Simulation summary

## rhombohedral NiMn3Fe4O12 [R32, no. 155]
r2SCAN linear response results
linear-response Curie–Weiss temperature Θ_CW: -852 K

## tetragonal Co2PtS3 [P-4m2, no. 115], transition: Néel
PBE+U linear response results
linear-response Curie–Weiss temperature Θ_CW: -555 K
spin-wave bandwidth (linear response): 79 meV
spin-wave speed c from linear-response exchange parameters: 26.2 km s⁻¹

## rhombohedral TlCoBr3 [R-3c, no. 167], transition: Néel
r2SCAN linear response results
linear-response Curie–Weiss temperature Θ_CW: -407 K
spin-wave bandwidth (linear response): 76 meV
spin-wave speed c from linear-response exchange parameters: 34.2 km s⁻¹

## cubic Ba2MnTeO6 [Fm-3m, no. 225], transition: Néel
r2SCAN linear response results
linear-response Curie–Weiss temperature Θ_CW: -234 K
spin-wave bandwidth (linear response): 18 meV
spin-wave speed c from linear-response exchange parameters: 11.3 km s⁻¹
experiment: Curie-Weiss temperature = -168 K (from the magnetic susceptibility, on a powder)

## tetragonal LiMnAs [P4/nmm, no. 129]
r2SCAN linear response results
linear-response Curie–Weiss temperature Θ_CW: -2201 K

## monoclinic Cr2F5 (dichromium pentafluoride) [C2/m, no. 12], transition: Néel
r2SCAN linear response results
linear-response Curie–Weiss temperature Θ_CW: -430 K
experiment: Cr2F5 (phase not stated): Curie-Weiss temperature = -95 K (magnetic susceptibility)

## rhombohedral SrNi4O5 [R-3m, no. 166], transition: Néel
r2SCAN linear response results
linear-response Curie–Weiss temperature Θ_CW: -321 K
spin-wave bandwidth (linear response): 177 meV
spin-wave speed c from linear-response exchange parameters: 38.5 km s⁻¹

## hexagonal Mn6Pd6Ge5 [P-62m, no. 189], transition: Curie
PBE linear response results
linear-response Curie–Weiss temperature Θ_CW: 693 K
spin-wave bandwidth (linear response): 144 meV

## tetragonal TaMoO4 [I41md, no. 109], transition: Néel
r2SCAN linear response results
linear-response Curie–Weiss temperature Θ_CW: -250 K

## tetragonal bismuth cobaltate [P4mm, no. 99]
r2SCAN linear response results
linear-response Curie–Weiss temperature Θ_CW: -782 K

## rhombohedral PdTiF6 [R-3, no. 148], transition: Néel
r2SCAN linear response results
linear-response Curie–Weiss temperature Θ_CW: -38 K
spin-wave bandwidth (linear response): 9 meV
spin-wave speed c from linear-response exchange parameters: 5.9 km s⁻¹

## cubic Co8N [Fm-3m, no. 225], transition: Curie
r2SCAN linear response results
linear-response Curie–Weiss temperature Θ_CW: 1930 K
spin-wave bandwidth (linear response): 940 meV

## rhombohedral MnVTe2 [R-3m, no. 166], transition: Néel
PBE+U linear response results
linear-response Curie–Weiss temperature Θ_CW: 176 K
spin-wave bandwidth (linear response): 60 meV
spin-wave speed c from linear-response exchange parameters: 2.0 km s⁻¹